{"formula": "rhombohedral ClF5Ra3", "sg": "No. 160", "xc": "DFT (r2SCAN)", "volume per atom [Å³ per atom]": 22.9}
{"formula": "monoclinic Br6KV", "sg": "No. 15", "xc": "r2SCAN+rVV10", "volume per atom [Å³ per atom]": 28.3}
{"formula": "hexagonal ordered W0.5Mo0.5N", "sg": "No. 194", "case": "-1.5% axial strain in the [0001] direction", "xc": "DFT (PBEsol)", "volume per atom [Å³ per atom]": 9.9}
{"formula": "CsCl-type CdLa", "case": "P = 1 GPa", "xc": "PET-OMAD-S (machine-learned potential)", "volume per atom [Å³ per atom]": 28.4, "experiment": "CdLa (Pm-3m) at ambient pressure: volume = 29.66 Å³/atom (diffraction)"}